Computed values

We ran DFT-HSE06 on CsGd$_2$LiS$_4$ (#63) and found that its computed E$_g$ (direct) is 2.87 eV. We ran DFT-HSE06 on Cr$_2$Li$_5$O$_8$ (#2) and found that its computed E$_g$ (direct) is 0.47 eV. When lithium metaborate (#4) is calculated with DFT-HSE06, the computed E$_g$ (direct) is 7.23 eV. When LiBO2 (P21/c) is measured, the optical gap is 7.56 eV (vacuum-UV transmission cutoff). We ran DFT-HSE06 on AlO$_6$Ta$_2$ (#136) and found that its computed E$_g$ (direct) is 1.54 eV.